DFT results

At the r2SCAN level, orthorhombic Mg2Al [Cmcm, No. 63] shows a Fermi-level DOS projected onto Al 3p orbitals (per eV per Al atom) of 0.47.

At the HSE06 + spin-orbit coupling level, LaInSe2 [Amm2] shows a S_c (undoped, 300 K) of 404 uV/K, a S_c (undoped, 600 K) of 303 uV/K and a S_c (undoped, 900 K) of 256 uV/K.

According to r2SCAN with HSE06 band edges, a S substitutional on F (S_F) in hexagonal YF3 [P6_3/m, No. 176] (remark: further charges may be stable) has an emission FWHM at 300 K for electron capture in charge state 0 of 0.72 eV.

At the r2SCAN level, monoclinic LaY2Ta3O12 [C2/c, No. 15] shows a net magnetic moment μ of 0.00 μ_B/atom.

According to r2SCAN, hexagonal La3CuGa3Ge2 [P-62m, No. 189] has an atomic volume of 22.6 A^3/atom.

According to HSE06+D3, dolomite CaMg(CO3)2 [R-3] has a calculated band gap of 7.28 eV.

At the r2SCAN+rVV10 level, P63/mmc Cd(0001) on P21 HfZrO4(102) [ferroelectric hafnia (210)] (remark: this method failed a lab check: work of separation) shows a work of separation (WoS) of 0.716 J m-2.

According to r2SCAN, the (100) surface of rock-salt VH [Fm-3m] has a work function Φ of 4.29 eV.

According to r2SCAN with HSE06 band edges, a Eu substitutional on Sr (Eu_Sr) in monoclinic BaSrMgSi2O7 [P2_1, No. 4] has a zero-phonon line (ZPL) for hole capture at q = 0 of 3.16 eV, a d_FC (hole capture, initial charge state 0) of 0.95 eV, a mean phonon energy E_ph for capture of a hole by the 0 charge state of 56 meV, a lower limit of the Huang-Rhys parameter for hole capture at q = 0 of 17.0, a classical barrier ΔE_b for non-radiative hole capture in the 0 charge state of 1.29 eV and a peak photon energy emitted if hole capture by the 0 charge state is radiative of 2.21 eV.

At the r2SCAN level, tetragonal CdGeN2 [I-42d, No. 122] (remark: signs depend on the cell's orientation) shows a SHG coefficient d14 of 2.04 pm/V.

According to r2SCAN + spin-orbit coupling, orthorhombic Sr2YInTe5 [Cmc2_1, No. 36] has a spin splitting of the valence band of 0.00 meV, a valence-band spin-splitting coefficient α of 0.09 eV Å, a conduction-electron spin splitting of 12 meV and a spin-splitting parameter α of the conduction band of 0.62 eV Å.

At the MGGAC level, rhombohedral AuIrS2 [R-3m, No. 166] shows a hole conductivity effective mass (directional harmonic mean) of 0.678 m0.

At the r2SCAN level, Zr2Pt [I4/mcm] shows a Fermi-level DOS projected onto Zr 4d orbitals (per eV per Zr atom) of 1.12 and a Fermi-level DOS projected onto Pt 5d orbitals (per eV per Pt atom) of 0.19.

According to r2SCAN+U+rVV10, trigonal PbMnVCl6 [P-31c, No. 163] has a ΔE_hull of 26 meV atom⁻¹, a density of 3.88 g/cm³ and a formation energy per atom including spin-orbit coupling of -1.488 eV/atom.

At the r2SCAN with HSE06 band edges level, C on N's site in CaMg3SiN4 [I41/a] (site 16f at 0.05 0.43 0.7) shows a transition level ε(+1/0) measured from the VBM of 0.95 eV, a transition level ε(+1/0) measured down from the CBM of 2.76 eV, a transition level ε(0/-1) measured from the VBM of 1.66 eV and a transition level ε(0/-1) measured down from the CBM of 2.04 eV.

At the r2SCAN level, tetragonal Sc5Co4Zn [P4/mmm, No. 123] shows a net magnetic moment μ of 0.00 μ_B/atom.

At the r2SCAN+U level, LiFe2OF5 [Pc] shows a m_h* along b of 5.8 m0, a hole effective mass at 10° from the a axis of 5.9 m0 and a hole effective mass at 10° from the normal to the ab plane of 14 m0.

At the AMSET without the carriers' screening of phonons (r2SCAN's bands fitted to HSE06's, with spin-orbit coupling) level, triclinic Ge4SeS3 [P-1, No. 2] shows a S (AMSET, p = 10¹⁹ cm⁻³, T = 600 K) of 435 uV/K, a polar optical phonon scattering rate of holes in the pure crystal at 600 K of 127.2 per ps, a fraction of hole scattering due to polar phonons in the pure crystal at 600 K of 89 % and an AMSET electrical conductivity at 600 K for a hole concentration of 10¹⁹ cm⁻³ of 18 S/cm.

According to r2SCAN+U with independent particles and r2SCAN+U's gap, at long wavelengths, triclinic CuNbO3F [P-1, No. 2] has an IPA birefringence Δn(0) in the static limit of 0.283 and a static refractive index in the independent-particle approximation of 2.13.

According to PBEsol, orthorhombic KNaCa2F2Br4 [Amm2, No. 38] (remark: without LO-TO splitting) has a highest-frequency Γ mode without LO–TO splitting of 430 1/cm.

According to HSE06, monoclinic CuPS3 [C2/m, No. 12] has a calculated minimum vertical gap between the valence and conduction bands of 2.12 eV and a calculated SOC-corrected band gap of 1.69 eV. In the lab, CuPS3 (P42/mnm) shows a band gap of 2.2 eV (298 K, UV-vis diffuse reflectance).

At the r2SCAN+U level, rhombohedral La2MgNiO6 [R-3, No. 148] (at 600 K) shows a median mean free path of heat carriers of 1.2 nm, a thermal-conductivity-weighted median phonon group velocity of 2.3 km s⁻¹ and a median τ_ph (heat carriers) of 0.77 ps.

At the r2SCAN level, monoclinic La4CAs [C2/c, No. 15] shows a formation energy per atom of -0.64 eV/atom.

According to r2SCAN, MoGa [P4/nmm] has an elastic constant C11 of 294 GPa, an elastic constant C12 of 109 GPa, an elastic constant C13 of 138 GPa, an elastic constant C33 of 282 GPa, an elastic constant C44 of 109 GPa and an elastic constant C66 of 113 GPa.

At the r2SCAN+rVV10 with HSE06 band edges level, a Cl substitutional on S (Cl_S) in monoclinic Zn4(P2S6)3 [C2/m, No. 12] (site 8j at 0.08 0.35 0.34, in the growth that favours it most) shows a formation energy for E_F in the middle of the band gap of 1.23 eV.

At the r2SCAN+U shifted to the HSE06 gap level, Mn2P4O13 [C2221] shows a zero-frequency electronic refractive index of 1.74, an electronic part of the relative permittivity (ε_el) of 3.02, a refractive index n (λ = 589 nm) of 1.77, a long-wavelength refractive-index anisotropy of 0.158, a Δn(589 nm) of 0.191 and a V-number of 25.

At the r2SCAN level, rhombohedral Ag3BO3 [R-3c, No. 167] shows an elastic constant C11 of 159 GPa, an elastic constant C12 of 116 GPa, an elastic constant C13 of 83.2 GPa, an elastic constant C33 of 63.8 GPa, an elastic constant C44 of 13.9 GPa and an elastic constant C14 of -13.5 GPa.

According to HSE06 + spin-orbit coupling, monoclinic ZrTe5 [Cm, No. 8] has a n_i at 300 K of 1.6e+16 per cm³, a n_i at 600 K of 1.4e+18 per cm³ and a n_i at 900 K of 9.5e+18 per cm³.

According to r2SCAN, Pd7PbP2 [I4/mmm] (-2.4% biaxial strain in the (001) plane) has an atomic volume of 15.6 A^3/atom.

According to r2SCAN, tetragonal MgAgIn2 [I4/mmm, No. 139] has an average partial charge on magnesium by Bader partitioning of 1.53 e, an average partial charge on silver by Bader partitioning of -0.79 e and an average partial charge on indium by Bader partitioning of -0.37 e.

According to r2SCAN+rVV10 with HSE06 band edges, the Y6WO12 (11-20)/AlP (110) heterointerface has a hole barrier from the film into the substrate of -0.197 eV and an electron barrier from the substrate into the film of 1.96 eV.

According to HSE06, CaNiGeSi [Cmcm] has a calculated band gap of 0.00 eV.